1. La2GaAl2Si (P-6m2, no. 187): r2SCAN energy above the convex hull 0.0 meV/atom, crystal binding energy relative to isolated atoms 4.48 eV per atom, electronic density of states at the Fermi level N(E_F) 0.41 per eV per atom, bare Sommerfeld coefficient 5.82 mJ/(mol K²), D_calc 4.98 g/cm^3
2. Pr2Zn3Ge6 (Cmcm, no. 63): r2SCAN energy above the convex hull 4 meV/atom, electronic density of states at the Fermi level N(E_F) 0.20 per eV per atom, bare Sommerfeld coefficient 5.3 mJ/(mol K²), D_calc 6.92 g/cm^3
3. Ba11Bi9O30 (P-1): r2SCAN energy above the convex hull 3 meV/atom, crystal binding energy relative to isolated atoms 4.60 eV per atom, electronic density of states at the Fermi level N(E_F) 0.14 per eV per atom, bare Sommerfeld coefficient 16.0 mJ/(mol K²), D_calc 7.67 g/cm^3, E_form (SOC) -1.953 eV per atom
4. AlB2-type niobium diboride (NbB2) (P6/mmm, no. 191): PBEsol+DMFT Sommerfeld parameter γ 2.712 mJ/(mol K²); vs observed: Sommerfeld coefficient = 2.22 mJ/(mol K²) (roughly, below 10 K, by relaxation calorimetry, on a polycrystal)
5. Mn4CrS8 (R-3m, no. 166): r2SCAN energy above the convex hull 48 meV/atom, crystal binding energy relative to isolated atoms 3.95 eV per atom, electronic density of states at the Fermi level N(E_F) 0.31 per eV per atom, bare Sommerfeld coefficient 9.5 mJ/(mol K²), D_calc 3.67 g/cm^3
6. SrFe2OS2 (Pmmn, no. 59): r2SCAN phonon contribution to the entropy (T = 50 K) 15.6 J/(mol K), phonon contribution to the entropy (T = 100 K) 52.8 J/(mol K), phonon contribution to the entropy (T = 200 K) 120.6 J/(mol K), phonon contribution to the entropy (T = 298 K) 171.0 J/(mol K), phonon contribution to the entropy (T = 600 K) 268.8 J/(mol K), phonon contribution to the entropy (T = 1000 K) 343.8 J/(mol K)
7. Sc2HfCu (P4/mmm, no. 123): r2SCAN energy above the convex hull 75 meV/atom, crystal binding energy relative to isolated atoms 4.66 eV per atom, electronic density of states at the Fermi level N(E_F) 1.00 per eV per atom, bare Sommerfeld coefficient 9.48 mJ/(mol K²), D_calc 6.86 g/cm^3, E_form (SOC) -0.083 eV per atom
8. Cs3(B12H12)I (R-3m, no. 166): r2SCAN C_v(50 K) 112 J/(mol K), C_v(100 K) 140 J/(mol K), C_v(200 K) 204 J/(mol K), C_v(298 K) 300 J/(mol K), C_v(600 K) 487 J/(mol K), C_v(1000 K) 585 J/(mol K)
9. FeIr8 (I4/mmm): PBEsol+DMFT Sommerfeld parameter γ 27.729 mJ/(mol K²)
10. VCoSb (F-43m, no. 216), double counting: fixed, bands: pbesol, kelvin: 600: PBEsol+DMFT at 600 K with a fixed double counting magnetic-ion character at the poorer band edge in DMFT, set to 0 if gapless or if a wide band determines the gap 0.00 %, electronic heat capacity coefficient by DMFT 44.1 mJ/(mol K²)
11. magnesium dititanate (MgTi2O5) (Cmcm, no. 63): r2SCAN phonon contribution to the entropy (T = 50 K) 8.8 J/(mol K), phonon contribution to the entropy (T = 100 K) 32.0 J/(mol K), phonon contribution to the entropy (T = 200 K) 89.6 J/(mol K), phonon contribution to the entropy (T = 298 K) 140.8 J/(mol K), phonon contribution to the entropy (T = 600 K) 256.8 J/(mol K), phonon contribution to the entropy (T = 1000 K) 352.8 J/(mol K); vs observed: standard entropy = 30.4 cal/(mol K) (298.16 K, low-temperature calorimetry)
12. Mn3O (P6_322, no. 182), lattice parameters set to Mn3N values: PBEsol+DMFT Sommerfeld parameter γ 72.96 mJ/(mol K²)
13. Sr3Ag2Au (Cmmm, no. 65): r2SCAN energy above the convex hull 61 meV/atom, crystal binding energy relative to isolated atoms 2.83 eV per atom, electronic density of states at the Fermi level N(E_F) 0.76 per eV per atom, bare Sommerfeld coefficient 10.80 mJ/(mol K²), D_calc 6.49 g/cm^3, E_form (SOC) -0.409 eV per atom
14. LiAg2NpCl8 (P2/m, no. 10): r2SCAN+rVV10 energy above the convex hull 27 meV/atom, crystal binding energy relative to isolated atoms 3.46 eV per atom, electronic density of states at the Fermi level N(E_F) 0.10 per eV per atom, bare Sommerfeld coefficient 2.9 mJ/(mol K²), D_calc 4.21 g/cm^3, E_form (SOC) -1.489 eV per atom
15. Ba4Nb3O10 (I4/mmm, no. 139): r2SCAN energy above the convex hull 0.0 meV/atom, crystal binding energy relative to isolated atoms 6.37 eV per atom, electronic density of states at the Fermi level N(E_F) 0.26 per eV per atom, bare Sommerfeld coefficient 10.2 mJ/(mol K²), D_calc 6.54 g/cm^3
16. Sr2Ir3AuSn4 (P-4m2): r2SCAN energy above the convex hull 67 meV/atom, crystal binding energy relative to isolated atoms 4.64 eV per atom, electronic density of states at the Fermi level N(E_F) 0.61 per eV per atom, bare Sommerfeld coefficient 14.4 mJ/(mol K²), D_calc 10.29 g/cm^3, E_form (SOC) -0.490 eV per atom
17. η-TiNi3 (P6_3/mmc, no. 194): PBEsol+DMFT at 600 K with a fixed double counting magnetic-ion character at the poorer band edge in DMFT, set to 0 if gapless or if a wide band determines the gap 0.00 %, electronic heat capacity coefficient by DMFT 2.4 mJ/(mol K²)
18. tetragonal TlInTe2 (I4/mcm): r2SCAN+rVV10 phonon contribution to the entropy (T = 50 K) 56.8 J/(mol K), phonon contribution to the entropy (T = 100 K) 109.6 J/(mol K), phonon contribution to the entropy (T = 200 K) 173.6 J/(mol K), phonon contribution to the entropy (T = 298 K) 212.4 J/(mol K), phonon contribution to the entropy (T = 600 K) 281.2 J/(mol K), phonon contribution to the entropy (T = 1000 K) 332.0 J/(mol K)
19. RbFeOsP2 (I-4m2): r2SCAN energy above the convex hull 0.0 meV/atom, crystal binding energy relative to isolated atoms 4.54 eV per atom, electronic density of states at the Fermi level N(E_F) 0.51 per eV per atom, bare Sommerfeld coefficient 6.00 mJ/(mol K²), D_calc 6.39 g/cm^3, E_form (SOC) -0.475 eV per atom
20. Sc2Ir (Pnma, no. 62): r2SCAN energy above the convex hull 25 meV/atom, crystal binding energy relative to isolated atoms 5.89 eV per atom, electronic density of states at the Fermi level N(E_F) 1.24 per eV per atom, bare Sommerfeld coefficient 8.79 mJ/(mol K²), D_calc 7.83 g/cm^3, E_form (SOC) -0.827 eV per atom
21. Dy5Au2Bi (I4/mcm): r2SCAN (remark: 4f levels left out) energy above the convex hull 11 meV/atom, electronic density of states at the Fermi level N(E_F) 0.79 per eV per atom, bare Sommerfeld coefficient 14.80 mJ/(mol K²), D_calc 11 g/cm^3, E_form (SOC) -0.815 eV per atom
22. Cu2Al3 alloyed with Au at 1 of 8 Cu positions and Zn at 5 of 12 Al positions: r2SCAN ΔV/V on formation from the elements 4.61 %, formation energy (E_form) -0.208 eV/atom, energy relative to competing phases 0.016 eV/atom
23. ZnMn3O7·3H2O (R-3, no. 148): r2SCAN+U+rVV10 phonon contribution to the entropy (T = 50 K) 12 J/(mol K), phonon contribution to the entropy (T = 100 K) 50 J/(mol K), phonon contribution to the entropy (T = 200 K) 156 J/(mol K), phonon contribution to the entropy (T = 298 K) 260 J/(mol K), phonon contribution to the entropy (T = 600 K) 504 J/(mol K), phonon contribution to the entropy (T = 1000 K) 716 J/(mol K)
24. Ca2CdO3 (P-3m1): PET-OMAD-S (machine-learned potential) entropy (298.15 K) 139.14 J/(mol K)
25. Heusler ThAu2In: r2SCAN energy above the convex hull 0.0 meV/atom, crystal binding energy relative to isolated atoms 4.49 eV per atom, electronic density of states at the Fermi level N(E_F) 0.48 per eV per atom, bare Sommerfeld coefficient 4.48 mJ/(mol K²), D_calc 13.49 g/cm^3, E_form (SOC) -0.708 eV per atom
26. K5Li2EuF10 (Pnma, no. 62): r2SCAN phonon contribution to the entropy (T = 50 K) 40 J/(mol K), phonon contribution to the entropy (T = 100 K) 149 J/(mol K), phonon contribution to the entropy (T = 200 K) 355 J/(mol K), phonon contribution to the entropy (T = 298 K) 504 J/(mol K), phonon contribution to the entropy (T = 600 K) 797 J/(mol K), phonon contribution to the entropy (T = 1000 K) 1022 J/(mol K)
27. Cu2Au5Si (Cmcm): r2SCAN energy above the convex hull 42 meV/atom, crystal binding energy relative to isolated atoms 3.69 eV per atom, electronic density of states at the Fermi level N(E_F) 0.25 per eV per atom, bare Sommerfeld coefficient 4.72 mJ/(mol K²), D_calc 15.09 g/cm^3, E_form (SOC) -0.004 eV per atom
28. pyrite-type magnesium ditelluride (MgTe2): r2SCAN+rVV10 C_v(50 K) 31.2 J/(mol K), C_v(100 K) 54.3 J/(mol K), C_v(200 K) 68.1 J/(mol K), C_v(298 K) 71.7 J/(mol K), C_v(600 K) 74.1 J/(mol K), C_v(1000 K) 74.4 J/(mol K)
29. Ni2Sn3 (P-3m1, no. 164), lattice parameters set to Ni2In3 values: PBEsol+DMFT Sommerfeld parameter γ 6.225 mJ/(mol K²)
30. PdAg (Pmmn, no. 59), lattice parameters set to AuAg values: PBEsol+DMFT Sommerfeld parameter γ 1.358 mJ/(mol K²)
31. V2Al3 (P4/m, no. 83): r2SCAN crystal binding energy relative to isolated atoms 4.29 eV per atom, electronic density of states at the Fermi level N(E_F) 0.65 per eV per atom, bare Sommerfeld coefficient 7.70 mJ/(mol K²), D_calc 4.26 g/cm^3
32. rocksalt strontium oxide (SrO) (Fm-3m, no. 225): PBEsol directionally averaged linear coefficient of thermal expansion (CTE) at 300 K 12.82 ppm/K, Grüneisen constant γ at 300 K 1.640, isobaric heat capacity C_p at T = 300 K 45.76 J/(mol K), entropy (298.15 K) 54.84 J/(mol K); vs observed: linear thermal expansion coefficient = 13.95 10⁻⁶/K (cubic, 298 to 1473 K), Grüneisen parameter = 1.743 (rock salt, 298 K, thermodynamic, from expansion, bulk modulus and heat capacity), heat capacity = 45.03 J/(mol K) (298 K), standard entropy = 54.4 J/(mol K) (298 K)